With r²SCAN, we obtain for Mn₄Ir₇Ge₆ in No. 229 a volume magnetization μ0M of 0.83 T and a P(EF) of 34 %.

Calculations on La₂ZnNiO₆ in No. 148 (compare: mixture) with RPBE yield a volume calculated with the RPBE functional of 12.25 Å3/atom and a RPBE formation energy of -2.059 eV/atom.

With PBEsol+D3(BJ), we obtain for CuGaCl₃Br in No. 1 an electron effective mass m* of 0.47 m_e.

With r²SCAN, we obtain for Yb2Sn in P63/mmc a plasma frequency of 1.55 eV, a Fermi-surface rms average of vF of 2.09 ×10⁵ m/s, a ρ·λ of 56.1 ×10⁻¹⁶ Ω m², a lowest plasma frequency ωp of 1.55 eV, a highest plasma frequency ωp in any direction of 1.56 eV and a resistivity–mean free path product along the best axis of 48.2 ×10⁻¹⁶ Ω m².

With r²SCAN, we obtain for the neutral point defect Va_Ca in Ca₂LaAgF₈ in No. 139 (periodic cell with 24 atoms) (remark: doubtful) a calculated largest spacing between adjacent energy levels near the Fermi level of 4.614 eV.

With r²SCAN, we obtain for Sc₆Rh₅Ga in No. 71 an imaginary dielectric function ε2 (interband only) at 3 eV of 8.1 and an imaginary dielectric function ε2 (interband only) at 5 eV of 12.

Calculations on Lu₂O₂Se in No. 164 with r2SCAN shifted to the HSE06 gap yield a threshold energy for direct absorption of 1 per micrometer of 4.12 eV, a calculated absorption edge offset above Eg of 1.09 eV, a threshold energy for direct absorption of 10 per micrometer of 4.99 eV, a direct-transition absorption coefficient α(589 nm) of 0.00 per μm and a limiting efficiency of a 0.5-micrometre-thick solar cell based on the direct absorption spectrum of 0.2 %.

Calculations on ε-FeSi in P213 with HSE06 yield a calculated smallest direct gap of 1.523 eV. Experiment gives it a smallest direct gap of 0.07 eV (cubic FeSi (B20), single crystal, 7 K, spectroscopic ellipsometry).

With r²SCAN, we obtain for C₁₃H₁₀N₂O₈ in No. 2 a r2SCAN band gap without spin-orbit coupling of 3.05 eV.

Calculations on V₂W₅Mo₅ in No. 12 with r²SCAN yield an unscreened free-carrier plasma energy ħω_p of 6.81 eV, a smallest eigenvalue of the unscreened plasma frequency tensor of 6.46 eV, an energy of the lowest plasmon mode of 15.67 eV, a plasmonic FOM (−Re ε/Im ε) at 633 nm of 0.01, a percentage of solar radiation absorbed by an opaque slab of 36 % and a visible light transmittance of a 10 nm film of 17 %.

Calculations on Fr2BaSrF6 in Fm-3m (-1% biaxial strain in the (111) plane) with r²SCAN yield a strain energy of 0.696 meV/atom and an average in-plane normal stress (+ tensile, − compressive) of -0.467 GPa.

Calculations on LaFePdSb₂ in No. 11 with r²SCAN yield a principal EFG component Vzz at the Pd site of 1.53 ×10²¹ V/m², an asymmetry parameter of the electric field gradient at Pd of 0.05, a magnitude of CQ(Pd) of 24.4 MHz and a highest pure quadrupole resonance frequency of palladium of 7.31 MHz.